{"compound": "LiVPb2O6", "space_group": "R3", "method": "AM05", "calculated bandgap energy [eV]": 0.33}
{"compound": "Al3N2P", "space_group": "I-4m2", "method": "LAK", "calculated bandgap energy [eV]": 0.83}
{"compound": "Rb2NaAgCl5", "space_group": "Cmc21", "method": "r2SCAN+rVV10", "calculated bandgap energy [eV]": 0.48}
{"compound": "magnesium arsenide (Mg₃As₂)", "space_group": "C2/m", "method": "DD-RSH-CAM", "calculated bandgap energy [eV]": 1.65, "lab value": "Mg3As2 (cubic, Ia-3): band gap 2.6 eV"}
{"compound": "BaZn₂AsSb (100) surface", "space_group": "P4/nmm", "system": "thickness t = 4.8 Å", "method": "mBEEF", "calculated bandgap energy [eV]": 0.00}
{"compound": "C₄H₅NO₄S", "space_group": "P1̄", "system": "+3% biaxial strain parallel to (001)", "method": "r2SCAN+D3(BJ)", "calculated bandgap energy [eV]": 3.99}
{"compound": "ScSbO4", "space_group": "P21/c", "method": "PBEsol", "calculated bandgap energy [eV]": 2.17}
{"compound": "ScMg₂Sb", "space_group": "P4/mmm", "method": "r2SCAN", "calculated bandgap energy [eV]": 0.00}
{"compound": "Ba₄PtBi₂", "space_group": "I4̄2d", "method": "HSE06", "calculated bandgap energy [eV]": 0.65}
{"compound": "InGaN₂", "space_group": "R3m", "system": "+1.2% shear deformation between [112̄0] and [11̄00]", "method": "PBEsol", "calculated bandgap energy [eV]": 0.16, "lab value": "In0.5Ga0.5N (alloy, wurtzite, P63mc): band gap 1.75 eV (film, 295 K, optical absorption)"}
{"compound": "BaPdAgSb₂", "space_group": "I4̄m2", "method": "r2SCAN+rVV10", "calculated bandgap energy [eV]": 0.00}
{"compound": "Sc₃GaO", "space_group": "C2/c", "method": "HISS", "calculated bandgap energy [eV]": 0.00}
{"compound": "rutile vanadium dioxide", "space_group": "P4₂/mnm", "method": "MS-PBEl", "calculated bandgap energy [eV]": 0.00, "lab value": "VO2 (phase not stated): band gap 0.6 eV (insulating phase)"}
{"compound": "zinc thioaluminate (ZnAl₂S₄)", "space_group": "I4̄", "method": "G0W0 with spin-orbit coupling", "calculated bandgap energy [eV]": 4.96, "lab value": "ZnAl2S4 (spinel, Fd-3m): band gap 3.42 eV"}
{"compound": "Al3P2As", "space_group": "P3m1", "system": "at 1 GPa", "method": "B3PW91", "calculated bandgap energy [eV]": 2.50}
{"compound": "Pb₄SiS₆", "space_group": "Cc", "method": "HSE06", "calculated bandgap energy [eV]": 2.31}
{"compound": "GaAl₂N₃", "space_group": "Cm", "method": "r2SCAN+rVV10", "calculated bandgap energy [eV]": 3.88, "lab value": "GaAl2N3 (alloy, P63mc): band gap 4.87 eV (film, optical transmittance and reflectance)"}
{"compound": "TiTa₂Nb₃", "space_group": "P4/mmm", "system": "constrained to the TiTa₂Mo₃ lattice", "method": "HSE06", "calculated bandgap energy [eV]": 0.00}
{"compound": "TaSiP (100) surface", "space_group": "P4/nmm", "system": "thickness t = 8.5 Å", "method": "PBEsol", "calculated bandgap energy [eV]": 0.00}
{"compound": "SrAg2Se2", "space_group": "R-3m", "method": "HSE06", "calculated bandgap energy [eV]": 0.91}
{"compound": "Mo₄WAl", "space_group": "C2/m", "system": "under biaxial strain of +2% in the (001) plane, other dimensions fixed", "method": "HSEsol+SOC", "calculated bandgap energy [eV]": 0.00}
{"compound": "PdV₂Se₄S₂", "space_group": "C2/m", "method": "HSE06", "calculated bandgap energy [eV]": 0.00}
{"compound": "Cu₂MgO₄", "space_group": "I4₁/a", "method": "HSE06", "calculated bandgap energy [eV]": 2.12}
{"compound": "RbCdMnCl₅", "space_group": "C2/c", "method": "r2SCAN+U+rVV10", "calculated bandgap energy [eV]": 3.75}
{"compound": "MgZr₃Pt₂PdAl₂", "space_group": "Amm2", "method": "HSEsol", "calculated bandgap energy [eV]": 0.00}
{"compound": "Cu2Cd0.4Zn0.6GeTe4", "space_group": "I-42m", "system": "random alloy", "method": "HSE06", "calculated bandgap energy [eV]": 0.50}
{"compound": "CuInGeS4", "space_group": "I-4", "system": "+1% biaxial strain in the (100) plane", "method": "DD-RSH-CAM", "calculated bandgap energy [eV]": 2.91}
{"compound": "AcZrSbO6", "space_group": "P-31c", "method": "HSE06", "calculated bandgap energy [eV]": 5.18}
{"compound": "Ba₃Ti₂MoO₉", "space_group": "C2/m", "method": "r2SCAN+U", "calculated bandgap energy [eV]": 0.64}
{"compound": "BaSrCu₆O₈", "space_group": "Immm", "method": "HSE06", "remark": "doubtful", "calculated bandgap energy [eV]": 2.65}
{"compound": "BaNiCl6", "space_group": "R-3m", "system": "at 4 GPa", "method": "M06-SX", "calculated bandgap energy [eV]": 1.30}
{"compound": "RbCsMgBrCl3", "space_group": "I4mm", "system": "+3% biaxial strain in the (001) plane", "method": "DD-r2SCANH", "calculated bandgap energy [eV]": 7.73}